DFT results

Li₂PtS₂ (Cmc2₁, orthorhombic); GGA-PBEsol; static dielectric constant κ 26
thiospinel FeSc₂S₄; r²SCAN+U and PBEsol+U; static dielectric constant κ 17; vs lab value: static permittivity = 10 (polycrystal, oscillator fit to far-infrared reflectivity scaled to THz data)
KGaI₄ (P2₁/c, monoclinic); r²SCAN and r²SCAN+rVV10; static dielectric constant κ 6
lanthanum heptatantalate (P-6c2, hexagonal); r²SCANh; static dielectric constant κ 37
SrGaAsTe (Cmc2₁, orthorhombic); r²SCAN; static dielectric constant κ 15
ordered In₀.₂₅Ga₀.₂₅Al₀.₅P (P-42m, tetragonal); GGA-PBEsol; static dielectric constant κ 12
CdGaAlSe₃Te (P1, triclinic), using the CdInAlSe₃Te cell parameters; GGA-PBEsol; static dielectric constant κ 11
Sb₂Te₅ (C2/m, monoclinic); r²SCAN and r²SCAN+rVV10; static dielectric constant κ 42